Simulation summary

A (110) film of Ti2VSn (about 12 Å thick (on the ordered crystal's own axes), with Si for the outermost Sn) was studied in PBEsol+DMFT, where its γel equals 19.672 mJ/(mol K²). Within PBEsol+DMFT, Hf4Co2CuRh (space group P4/mmm) is found to have a γel of 26.824 mJ/(mol K²). Mn3P (space group I-4) was studied in PBEsol+DMFT, where its γel equals 26.888 mJ/(mol K²). In experiments on it, the Sommerfeld coefficient is 104 mJ/(mol K²). Within PBEsol+DMFT, Ti3Pd3GeSi2 (space group P-62m) is found to have a γel of 13.869 mJ/(mol K²). Within PBEsol+DMFT, LaFeAl4 (space group Pmma) is found to have a γel of 9.216 mJ/(mol K²). Within PBEsol+DMFT, the (110) face of Ni4Cu (space group I4/m) (d_slab = 7.8 Å) is found to have a γel of 115.80 mJ/(mol K²). Ti2CuAl3 (space group R-3m) was studied in PBEsol+DMFT, where its γel equals 18.882 mJ/(mol K²). Within PBEsol+DMFT, RuGe (space group P6/mmm) (on the lattice of FeGe) is found to have a γel of 9.488 mJ/(mol K²).